Simulation summary

[HSE06] SnPdS (P213, #198): atomic volume = 19.3 Å3/atom
[OFR2] Zr3MgN (Pmmm, #47), 8 GPa: atomic volume = 17.5 Å3/atom
[r²SCAN] VScSi4 (Amm2, #38): atomic volume = 14.8 Å3/atom
[r²SCAN] TaSn3C (Pm-3m, #221): atomic volume = 19.7 Å3/atom
[r²SCAN] CuPbAs2O7 (P21/c, #14): atomic volume = 13.9 Å3/atom
[r²SCAN] Sn4Cu4Tm3 (C2/m, #12): atomic volume = 19.9 Å3/atom; vs experiment: volume 19.97 Å³/atom (diffraction)
[HSE06] SnGe5Pb2 (Cmm2): atomic volume = 28.6 Å3/atom
[r²SCAN] Nb2Ta2AsN3 (Pmm2, #25): atomic volume = 12.4 Å3/atom
[GGA-PBEsol] ZrTa2Nb3 (P4/mmm): atomic volume = 18.3 Å3/atom
[r²SCAN] Ag3Na2F8 (P-1, #2): atomic volume = 15.3 Å3/atom
[HSE06] Zn4CuAu (C2/m, #12): atomic volume = 14.6 Å3/atom
[HSE06] Ta2MgO6 (P321, #150): atomic volume = 11.5 Å3/atom; vs experiment: Ta2MgO6 (P42/mnm): volume 11.38 Å³/atom (diffraction)
[r²SCAN] Sn2IrRhMg4 (P-6m2, #187): atomic volume = 19.2 Å3/atom
[r²SCAN] AlCu4Sc (F-43m, #216): atomic volume = 13.6 Å3/atom
[r2SCAN+rVV10] C15H12N6O3Zn (P-1, #2): atomic volume = 10.9 Å3/atom
[GGA-PBEsol] Ti4Ba4P7N (I-42m, #121): atomic volume = 23.3 Å3/atom